Simulation summary

Ba2PdAuIn4 in Amm2 by r²SCAN => interband ε2 (0.5 eV) 55, interband ε2 (0.75 eV) 36, interband ε2 (1 eV) 27, interband ε2 (1.25 eV) 24, interband ε2 (1.5 eV) 19, interband ε2 (2 eV) 15
a-Ge7Sb35Se58 by r2SCAN+rVV10 (remark: a learned potential made the glass) => density 5.040 g/cm³, Young's modulus 18.105 GPa, mean coordination 2.587, mean bond length 2.603 Å, formation energy -0.178 eV/atom
Sr2Pt7Al12 in P-6 by r²SCAN => reflectance (450 nm) 46 %, reflectance (550 nm) 53 %, reflectance (633 nm) 58 %, reflectance (650 nm) 58 %
AgTaWO6 in R3 by r2SCAN, from the elastic constants => longitudinal sound speed of a polycrystal 4.64 km/s, shear sound speed of a polycrystal 1.81 km/s, Debye temperature from the elastic constants 241 K
γ-TiAl in P4/mmm by vdW-DF2 => lattice constant a 2.846 Å, lattice constant c 4.117 Å; vs measured: TiAl (tetragonal P4/mmm): a = 2.826, c = 4.074 Å (phase in multiphase Dy-doped Ti-Al alloy, XRD Rietveld refinement)
RbNa2BO3 in Pmmn, sodium vacancy defect (v_Na), in the growth that favours it most by r2SCAN with HSE06 band edges (remark: further charges may be stable) => formation energy with Fermi level at valence band top (charge 0) 0.83 eV, formation energy with Fermi level at valence band top (charge -1) 2.23 eV
Au6SiBi2 in Fm-3m by r²SCAN (remark: elastically unstable) => elastic constant (C11) 143 GPa, elastic constant (C12) 94.9 GPa, elastic constant (C44) -11.4 GPa
SrYAuSe3 in P21/m, free carriers (electrons) by r2SCAN with spin–orbit coupling (remark: The undoped crystal's own electrons and holes change the coefficient by 10 μV/K or more up to 10¹⁸ per cm³ at 600 K and up to 10¹⁹ at 900 K, and the second set's often at heavier doping and lower temperature too. Those values hang on the gap, and on giving electrons and holes the same relaxation time. r2SCAN usually makes a gap too narrow. HSE06 gives these bands a gap of 0.91 eV) => highest power factor over relaxation time (300 K) 4.4 ×10¹⁰ W/(m K² s), highest power factor over relaxation time (600 K) 11 ×10¹⁰ W/(m K² s), highest power factor over relaxation time (900 K) 16 ×10¹⁰ W/(m K² s)
BaLaAgTeSe2 in Cmcm by r2SCAN+rVV10 => gap slope with pressure 4.8 meV/GPa, calculated gap slope with log volume -0.17 eV, calculated least direct gap slope with log volume -0.82 eV, hydrostatic bulk modulus 35.5 GPa
Ba3YInS6 in R-3c by r2SCAN+rVV10 => field gradient Vzz (In) -1.67 ×10²¹ V/m², field gradient's asymmetry (In) 0.00, quadrupole coupling size (In) 31.2 MHz, highest NQR line (In) 5.20 MHz, field gradient Vzz (S) 4.53 ×10²¹ V/m², field gradient's asymmetry (S) 0.23
CdTlCl in P4/nmm by HSE => calculated band gap 0.0 eV
Pd6AsS in P21/m by HSE => density 10.11 g/cm³, energy above competing phases 46 meV/atom
sodium germanate in Cmc21 by r²SCAN => volume 14 Å³/atom; vs measured: volume 13.78 Å³/atom (diffraction)
SrPd6Al4 in P-6m2 by r²SCAN => bulk modulus 127 GPa
Gd3Si6N11 in P4bm by HSE => calculated band gap 4.1 eV
C7H8OS2 in Pca21 by r2SCAN+rVV10 => electrons per atom (filled shells, C 2p) 2.9, band centre from the valence band top (filled shells, C 2p) -4.99 eV, electrons per atom (filled shells, H 1s) 0.7, band centre from the valence band top (filled shells, H 1s) -5.52 eV, electrons per atom (filled shells, O 2p) 4.8, band centre from the valence band top (filled shells, O 2p) -3.40 eV
Ge2ON2 in Cmc21 by r²SCAN (remark: signs depend on the cell's orientation) => Pockels coefficient (r23) -1.57 pm/V, Pockels coefficient (r33) 1.39 pm/V, Pockels coefficient (r13) -0.82 pm/V, Pockels coefficient (r51) -0.70 pm/V, Pockels coefficient (r42) -0.65 pm/V
hafnium trisulfide in P21/m, substitutional bismuth impurity at the sulfur site (Bi_S) (site 3 of 3), 1 in 24 by LDA (remark: doubtful) => net spin moment of the cell 0.339 μB, largest spin moment on one atom 0.065 μB
DyCuPb in P63mc by r²SCAN => volume 22 Å³/atom
Cu3MgCo4O12 in Im-3 by r2SCAN+U => site moments (Co) 0.03 μB
W2Co3Al in Cmmm by LDA => density of states within about 0.2 eV of the Fermi level 0.748 states/eV per atom
beryllium diphosphide in C2/c, free carriers (electrons) by r2SCAN with spin–orbit coupling (remark: The undoped crystal's own electrons and holes change the coefficient by 10 μV/K or more up to 10¹⁸ per cm³ at 900 K, and the second set's often at heavier doping and lower temperature too. Those values hang on the gap, and on giving electrons and holes the same relaxation time. r2SCAN usually makes a gap too narrow. HSE06 gives these bands a gap of 1.53 eV) => highest power factor over relaxation time (300 K) 14 ×10¹⁰ W/(m K² s), highest power factor over relaxation time (600 K) 39 ×10¹⁰ W/(m K² s), highest power factor over relaxation time (900 K) 65 ×10¹⁰ W/(m K² s)
Ti2Pt2SnSi in Pm, In on Si's site, site 1b at 0.62 0.5 0.37 by r2SCAN with HSE06 band edges => transition level above valence band (0/-1) 0.03 eV, transition level below conduction band (0/-1) 1.41 eV
Li4SrAs2 in R-3m by PET-OMAD-S+D3(BJ) (machine-learned potential) => energy of formation -0.9 eV/atom